[r2SCAN+rVV10] Ce4FeBi2 in I4/mmm: Fe spin moment magnitude (with SOC) = 0.24 Bohr magnetons, net spin moment μS from a spin-orbit calculation = 3.62 μB per formula unit
[r²SCAN] AuThSi in P-6m2, hexagonal: shear modulus μ = 65.8 GPa, Young's modulus = 169 GPa, Poisson ratio (ν) = 0.28, calculated density = 11.4 g/cc, B = 126 GPa, universal elastic anisotropy (AU) = 0.13
[r²SCAN] Cu3MgSc2 in P-3m1, trigonal: real part of the dielectric constant at a wavelength of 633 nm = -5.8, imaginary permittivity ε″ at 633 nm = 7.6
[r2SCAN+rVV10] ordered SnSe1.5S0.5 in C2, monoclinic (remark: doubtful: it relaxed to a cell whose proportions differ from the given one's by over 8%): harmonic mean of the directional hole effective masses = 0.440 m_0, energy relative to the composition-weighted average of SnSe2 and SnS2 in their I-42d forms = 2.044 meV per atom
[r²SCAN] Ga4IrRh3 in P4/mmm, tetragonal: DOS at EF with SOC = 0.37 per eV per atom
[r2SCAN+rVV10] Im-3m Na(100) on Fm-3m PbSe(100): shortest interatomic distance across the interface = 2.79 Å
[HSE06] AgSb2O6 in C2/m, monoclinic: ε_inf = 5.09, refractive index = 2.26, birefringence Δn = 0.433, optical reflectivity at photon energies below Eg = 0.149, electronic polarizability volume = 15.8 Å³ per formula unit
[HSE06] CuGa0.5Fe0.5S2 in I-42d, tetragonal, random solid solution: theoretical VBM–CBM gap = 1.69 eV
[r²SCAN] Ga2Mg3Ba2 in C2/m, monoclinic: colour parameter L* = 78, CIE 1976 a* coordinate = -3, colour coordinate b* = 1, C* = 3
[r²SCAN] Pd3LaS4 in Pm-3n, cubic, (100) surface plane, top layer a half-occupied layer of LaPd2, then PdS4: direction-averaged surface stress (tensile positive) = -0.1 N/m
[r2SCAN+SOC] InAlPdBa in R3m, rhombohedral: ΔHf = -0.60 eV atom⁻¹
[r2SCAN+rVV10] Sn2PuRbBr8 in P-1, triclinic: E_above_hull = 68 meV per atom, cohesive energy per atom = 3.29 eV atom⁻¹, calculated density = 4.74 g/cc, E_form (SOC) = -1.335 eV atom⁻¹
[HSE06] PbNa2GeSe4 in Cm, monoclinic: theoretical minimum direct band gap = 2.373 eV
[PBE+D3] FeSi2 in Cmce: lattice parameter a = 9.752 Å, cell parameter along the b axis = 7.699 Å, c = 7.737 Å [lab value: a = 9.879, b = 7.799, c = 7.839 Å (on the paper's own axes)]
[r²SCAN] ordered In0.25Ga0.5Al0.25Sb in Amm2, orthorhombic, -3% isotropic strain within the (100) plane: lattice parameter a = 4.512 Å, cell parameter along the b axis = 8.570 Å, c = 12.14 Å, calculated density = 5.436 g/cc, average nearest-neighbour interatomic distance = 2.636 Å, min. Al–1NN distance = 2.633 Å
[LDA] SnSi4C in Imm2, orthorhombic, under 8 GPa (remark: without LO-TO splitting): ω_max(Γ) = 611 cm^-1
[r²SCAN] Al2Zn2MgSr in P-3m1, trigonal: worst-axis resistivity scaling figure of merit ρ0 × λ = 19.3 ×10⁻¹⁶ Ω m²
[r²SCAN] NbMo4 in C2/m: unscreened intraband plasma energy = 7.79 eV, smallest eigenvalue of the unscreened plasma frequency tensor = 7.73 eV, lowest plasmon frequency = 11.18 eV, LSPR quality factor −ε′/ε″ (λ = 633 nm) = 0.03, absorptance averaged over the solar spectrum in the opaque limit = 33 %, visible light transmittance of a 10 nm film = 14 %
[HSE06] Dy2V2O7 in Fd-3m (remark: 4f levels left out): theoretical smallest direct gap = 2.32 eV
[PBEsol] MoTaTe4, free-standing 2D crystal: density of states N(E) averaged over approximately EF ± 0.4 eV = 0.377 states/eV per atom
[PBEsol] NbAlCo in P63/mmc: V/N = 13.9 Å³/atom
[BEEF-vdW] W2GeSi3 in P4mm: theoretical VBM–CBM gap = 0.00 eV
[r²SCAN] YF3 in P-3c1, trigonal: ε_inf = 2.65, ionic part of the relative permittivity = 11.1, refractive index = 1.63, birefringence Δn = 0.011, optical reflectivity at photon energies below Eg = 0.057, electronic polarizability volume = 3.90 Å³ per formula unit [lab value: YF3 (Pnma): electronic permittivity = 2.397 (along b, 295 K, polarized infrared reflectance), refractive index = 1.46 (at 2500 nm)]
[r2SCAN+rVV10] BeZn3Te4 in I-42m, tetragonal: V/N = 26.7 Å³/atom
[r²SCAN] TaBa2O5 in Pnma, orthorhombic: net magnetization = 0.12 μ_B/atom
[r2SCAN+rVV10 with HSE06 band edges] GaBi3S6 in Cmc21, orthorhombic, Ga vacancy (V_Ga) (remark: further charges may be stable): E_ZPL (hole capture, initial charge +2) = 1.34 eV
[LDA] LiYBaTe3 in P21/m, monoclinic, at the lattice parameters of BaYLiSe3: theoretical minimum direct band gap = 0.414 eV
[r²SCAN] Co3Ca3N5 in P-1, triclinic: average volume of calcium atoms by Bader partitioning = 12.5 Å3, average volume of cobalt atoms by Bader partitioning = 10.0 Å3, average volume of nitrogen atoms by Bader partitioning = 14.7 Å3
[r²SCAN] CrAu5 in C2/m: net magnetization = 0.00 μ_B/atom
[r²SCAN] LaAuZn in P-6m2: interband imaginary permittivity ε″ at 3 eV = 6.4, interband imaginary permittivity ε″ at 5 eV = 6.6
[HSE06] AuRhWV in Pmmm, orthorhombic: softest optical mode frequency at q = 0 (negative if unstable) = 66.63 cm^-1
[r²SCAN] InSc4C2Sb in P-6m2, hexagonal: bandwidth of hyperbolic dispersion = 0.31 eV, average interband ε₂ between 800 and 2500 nm = 24